First-principles data

Ce2Mg17Ru4 (I-42m) / r²SCAN / bulk modulus 56 GPa
monoclinic tin niobium fluoride SnNbF6 (C2/m, No. 12) / r2SCAN shifted to the HSE06 gap / calculated onset above band gap 0.16 eV / onset of direct absorption at 10 per μm 6.50 eV / direct absorption at 589 nm 0.00 per μm / efficiency of an ideal solar cell 0.5 μm thick by direct absorption 5.7 %
tetragonal Ca2YAg intermetallic (P4mm, No. 99), neutral silver monovacancy (V(Ag)), 32-atom supercell, referenced to the pure elements / r²SCAN / formation energy 1.27 eV
rhombohedral indium telluride InTe (R3m, No. 160) / r2SCAN+rVV10 / electron mass (in the ab plane) 0.28 m_e / electron mass (along c) 0.25 m_e; vs experiment: InTe (tetragonal, I4/mcm): electron mass 0.09 m_e
La5RuSn3 (P63/mcm) / r²SCAN / electrons per atom (filled shells, Sn 5s) 1.4 / band centre from the Fermi level (filled shells, Sn 5s) -6.75 eV / electrons per atom (filled shells, Sn 5p) 3.0 / band centre from the Fermi level (filled shells, Sn 5p) -1.39 eV
CsCl-type NiMn, under uniaxial strain of +4.5% in the [111] direction, other dimensions fixed / HSE / lowest optical phonon at the zone centre (negative if imaginary) 210.9 cm⁻¹
gallium arsenide GaAs, interstitial ruthenium (Ru(i)) diffusion, net charge 0, unpaired electrons: 2 / RPA+ on r2SCAN's orbitals (remark: The search reached its limit of time before it had tried every likely hop, so a lower path is likelier than usual) / migration barrier (in all three dimensions) 0.87 eV
monoclinic Ba7In2Se6F8 (C2/m, No. 12) / r²SCAN / static dielectric constant 14.1
Ruddlesden-Popper Sr2TiO4 / optB86b-vdW / lattice constant a 3.887 Å / lattice constant c 12.583 Å; vs experiment: a = 3.885, c = 12.59 Å (powder diffraction)
Zr3Co2Si4 (C2/m) / r²SCAN / states at the Fermi level per eV per atom of its element (Zr 4d) 0.43 / states at the Fermi level per eV per atom of its element (Co 3d) 0.45 / states at the Fermi level per eV per atom of its element (Si 3p) 0.081
orthorhombic calcium scandium oxide CaSc2O4 (Pnma, No. 62) / a learned potential, harmonic, on a structure that the potential relaxed and DFT didn't / lowest optical phonon at Γ (negative if imaginary) by a learned potential 110 cm⁻¹ / highest phonon at Γ without the LO shift by a learned potential 711 cm⁻¹ / lowest phonon among the waves that double the cell (negative if imaginary) by a learned potential 68 cm⁻¹ / most imaginary phonon (negative, or 0 if there is none) by a learned potential 0 cm⁻¹ / top of the phonon spectrum by a learned potential 773 cm⁻¹ / mean phonon frequency by a learned potential 362 cm⁻¹
cubic francium thallium lanthanum iodide Fr2TlLaI6 (Fm-3m, No. 225) / r2SCAN+rVV10 shifted to the HSE06 gap / refractive index at long wavelengths 1.95 / electronic permittivity 3.81 / refractive index at 589 nm 2.04 / Abbe number 15 / onset of direct absorption at 1 per μm 3.76 eV / calculated onset above band gap 0.12 eV